zinc-blende ZnSe [F-43m], +2% biaxial strain in the (001) plane
functional: PBE0@PBE
computed band gap: 2.94 eV
experimental value: unstrained ZnSe (zincblende, F-43m): band gap 2.71 eV (300 K)

cubic SrF2 [Fm-3m, cubic]
functional: HSEsol
computed band gap: 8.99 eV

hexagonal NaBaScH6 [P-6, hexagonal]
functional: r²SCAN+rVV10
computed band gap: 2.74 eV

trigonal InAl2N3 [P3m1, trigonal], in the GaAl2N3 lattice
functional: DFT (PBE)
computed band gap: 1.43 eV

NaNCO [R3m], +1% biaxial strain in the (0001) plane
functional: mBJ
computed band gap: 7.57 eV

trigonal SrGaGeH [P3m1, trigonal]
functional: HSE06@PBE
computed band gap: 0.92 eV

orthorhombic Sr(BrO3)2 [Fdd2, orthorhombic]
functional: G0W0 with spin-orbit coupling
computed band gap: 7.48 eV

zinc-blende AlP [F-43m, cubic], (001) biaxial strain, ε = -0.5%
functional: HSE06 hybrid DFT
computed band gap: 2.33 eV
experimental value: unstrained AlP (F-43m): band gap 2.45 eV (300 K, indirect absorption edge)

LuHfFe3Ga [P-3m1]
functional: r2SCAN meta-GGA
computed band gap: 0.00 eV

rhombohedral LaGa2BO6 [R32, rhombohedral]
functional: HSE06 hybrid DFT
computed band gap: 2.76 eV

fluorite-type SrCl2 [Fm-3m]
functional: r2SCAN meta-GGA
computed band gap: 5.94 eV
experimental value: band gap 7.5 eV (Cl K and L2)

NaCl-type CsI
functional: DFT (PBEsol)
computed band gap: 3.89 eV
experimental value: CsI (Pm-3m): band gap 6.2 eV

Pb(PF6)2 [P-4m2]
functional: r²SCAN+rVV10
computed band gap: 7.12 eV

rhombohedral TlTe [R-3m, rhombohedral]
functional: r²SCAN+rVV10
computed band gap: 0.00 eV

VReO6 [R3]
functional: HSE06 hybrid DFT
computed band gap: 3.38 eV

Ba3In2P4 [C2/c]
functional: HSE06 hybrid DFT
computed band gap: 1.82 eV

rhombohedral AlBN2 [R3m, rhombohedral], (0001) biaxial strain, ε = -1%
functional: DFT (PBEsol)
computed band gap: 2.92 eV

tetragonal RuS2 [P4_2/mnm, tetragonal]
functional: DFT (PBEsol)
computed band gap: 0.00 eV
experimental value: RuS2 (Pa-3): band gap 1.4 eV

rhombohedral ScYN2 [R3m, rhombohedral], in the ScInN2 lattice
functional: r²SCAN+rVV10
computed band gap: 2.54 eV

trigonal YGaN2 [P3m1, trigonal]
functional: rSCAN
computed band gap: 1.32 eV

B4 MgSe
functional: GW (G₀W₀@LDA)
computed band gap: 3.81 eV
experimental value: MgSe (zinc blende, F-43m): band gap 4.05 eV (300 K)

cubic CdRh2Se4 [Fd-3m, cubic]
functional: HSE06 hybrid DFT
computed band gap: 1.29 eV

orthorhombic K5Na3Pt4As8 [Pmm2, orthorhombic]
functional: HSE06 hybrid DFT
computed band gap: 0.51 eV

Cs2HfF6 [P-3m1]
functional: DD-r²SCANH with spin-orbit coupling
computed band gap: 12.78 eV

hexagonal K2SO4 [P6_3mc, hexagonal]
functional: HSE06 hybrid DFT
computed band gap: 6.60 eV

B4 MgO, in the ZnO lattice
functional: revPBE
computed band gap: 3.47 eV
experimental value: unstrained MgO (rock-salt, Fm-3m): band gap 7.8 eV (approximate)

LT-TiPtGe, ε_biax = +1% in the (111) plane, all other strains zero
functional: HSE06 hybrid DFT
computed band gap: 1.56 eV

zinc-blende CdS [F-43m]
functional: GW (G₀W₀@PBE)
computed band gap: 1.93 eV
experimental value: band gap 2.53 eV (zincblende)

tetragonal CsSn [P4_2/nmc, tetragonal]
functional: HSE06 hybrid DFT
computed band gap: 1.09 eV

monoclinic Cs3AgAuI5 [Cc, monoclinic]
functional: HSE06 hybrid DFT
computed band gap: 3.04 eV

trigonal Be2GaPTe2 [P3m1, trigonal]
functional: r2SCAN meta-GGA
computed band gap: 1.04 eV

hexagonal TaVC2 [P-6m2, hexagonal]
functional: r2SCAN meta-GGA
computed band gap: 0.00 eV